Ge3 Si2 (space group R3̄m), under biaxial strain of +2.4% in the (0001) plane; PBEsol (remark: doubtful: the gap is so narrow that the bands may be crossed or inverted); theoretical VBM–CBM gap: 0.08 eV; vs experiment: Si0.4Ge0.6 (alloy, amorphous): optical gap = 1.53 eV (film, hydrogenated (about 10 at.% H), E04 gap (absorption 10^4 cm-1), photothermal deflection spectroscopy)
Pb1 Se2 Sr1 (space group P4/mmm); GLLB-SC; theoretical VBM–CBM gap: 1.52 eV
Cd1 Te2 Zn1 (space group P4̄m2); GW (G₀W₀@LDA); theoretical VBM–CBM gap: 1.54 eV
As2 U1 (space group Cmmm); HSE06; theoretical VBM–CBM gap: 0.00 eV; vs experiment: As2 U1 (P4/nmm): band gap = 0 eV (a metal, no gap)
Cl3 Nb1 O1 (space group P4₂/mnm); PBE0; theoretical VBM–CBM gap: 4.39 eV
AgHg2GaTe4 (space group Pm); HSE06+D3; theoretical VBM–CBM gap: 0.22 eV
BaPbFe2O6 (space group P4/mmm); r2SCAN; theoretical VBM–CBM gap: 0.00 eV
Tl2SnCl6 (space group Fm-3m); HSE06; theoretical VBM–CBM gap: 3.46 eV
Mg2 Sb2 Sr1 (space group P3̄m1); r2SCAN0; theoretical VBM–CBM gap: 2.44 eV
monoclinic Ga₂O₃; HSE06@PBE; theoretical VBM–CBM gap: 4.02 eV; vs experiment: band gap = 4.9 eV (bulk)
Al1 B1 N1 P1 (space group R3m), +4.5% shear, axes [11̄00] and [0001]; r2SCAN+D3(BJ); theoretical VBM–CBM gap: 0.82 eV
LiIn2 (space group P63/mmc); r2SCAN; theoretical VBM–CBM gap: 0.00 eV
Mo1 O6 W1 (space group Imma); SCAN; theoretical VBM–CBM gap: 0.46 eV
InBr (space group Cmcm); HSE06; theoretical VBM–CBM gap: 1.48 eV; vs experiment: band gap = 2.13 eV (an indirect exciton gap, at 2 K, by wavelength-modulated absorption, on a single crystal)
TaAl, (110) film, about 12 Å thick ({100} on the underlying cubic axes), with Co for the outermost Al; PBE; theoretical VBM–CBM gap: 0.00 eV
La1 Se3 Tl1 (space group Pmmn); r2SCAN+rVV10; theoretical VBM–CBM gap: 0.88 eV
O3 Sr1 Zr1 (space group Amm2), pressurized to 1.5 GPa; r2SCAN; theoretical VBM–CBM gap: 4.10 eV
As2 Ba2 Hg1 Ru2 (space group I4/mmm); r2SCAN; theoretical VBM–CBM gap: 0.00 eV
Al1 B2 N2 P1 (space group P3m1), under biaxial strain of +0.75% in the (0001) plane; PBE0; theoretical VBM–CBM gap: 1.69 eV
YAlN2 (space group P3m1), +1.5% biaxial strain in the (0001) plane; GW (G₀W₀@PBE); theoretical VBM–CBM gap: 2.73 eV
CdBeTe2 (space group I-42d); an optimally tuned hybrid with spin-orbit coupling; theoretical VBM–CBM gap: 2.85 eV
Ba2 K1 O1 Sb1 (space group P4/mmm); G0W0 with spin-orbit coupling; theoretical VBM–CBM gap: 1.05 eV
Al1 H2 N1 (space group P3m1); HSE06; theoretical VBM–CBM gap: 5.83 eV
double perovskite Cs2AgInBr6 (space group Fm-3m); evGW0; theoretical VBM–CBM gap: 1.74 eV; vs experiment: optical gap = 2.36 eV (powder, diffuse reflectance)
LaNi2Ge2 (space group I4/mmm), +1% uniaxial strain along [001]; LDA; theoretical VBM–CBM gap: 0.00 eV; vs experiment: unstrained LaNi2Ge2 (I4/mmm): band gap = 0 eV (a metal, no gap)
F1 I1 Tl1 (space group C2/m); rev-vdW-DF2; theoretical VBM–CBM gap: 1.60 eV
Ca1 Cl2 (space group Fm3̄m), +2.25% shear, axes [110] and [001]; GW (G₀W₀@PBE); theoretical VBM–CBM gap: 7.59 eV; vs experiment: unstrained Ca1 Cl2 (Pnnm): band gap = 10.5 eV (single crystal, XPS and quantum yield)
Al1 Ge1 Po1 (space group R3̄m); HSE06; theoretical VBM–CBM gap: 0.62 eV
BN (space group P-6m2), sheet, 1 layer; r2SCAN+rVV10; theoretical VBM–CBM gap: 5.18 eV; vs experiment: BN (P-6m2): optical gap = 6.1 eV (film, 1 layer, 10 K, deep-UV reflectance and photoluminescence)
Hg2 Se1 Te1 (space group P4̄m2); revTPSS; theoretical VBM–CBM gap: 0.00 eV
Hg1 Mg1 S2 (space group P4̄m2), biaxially strained by +2% in the (001) plane, cell otherwise fixed; HSE06; theoretical VBM–CBM gap: 1.99 eV
Li2MgAl2Te5 (space group C222), no spin; r2SCAN; theoretical VBM–CBM gap: 2.69 eV